Calculated properties

Cu3Mg(OH)6Cl2 in P-3m1 / RPBE / v_L: 4.48 km s⁻¹ / transverse speed of sound: 2.55 km s⁻¹ / T_Debye: 360 K
amorphous Si57B43 oxide / r2SCAN+rVV10 (remark: a learned potential made the glass; the cells have voids) / v_L: 5.00 km s⁻¹ / v_T: 2.95 km s⁻¹
m-GaTe / DFT (LDA) / v_L: 2.98 km s⁻¹ / transverse speed of sound: 1.73 km s⁻¹ / T_Debye: 179 K [experiment: Debye temperature = 158 K (monoclinic)]
fluorite-type LuH2 in Fm-3m, No. 225 / rev-vdW-DF2 / v_L: 4.31 km s⁻¹ / transverse speed of sound: 2.54 km s⁻¹ / T_Debye: 380 K [experiment: Debye temperature = 361 K]
Ni12Yb2P7 in P-6, No. 174 / PBE+D3 / v_L: 5.78 km s⁻¹ / transverse speed of sound: 2.95 km s⁻¹ / T_Debye: 430 K
FeGa3 in P42/mnm / vdW-DF2 / v_L: 4.66 km s⁻¹ / transverse speed of sound: 2.76 km s⁻¹ / T_Debye: 347 K [experiment: Debye temperature = 382 K (single crystal, calorimetric, T^3 term of heat capacity below 3 K)]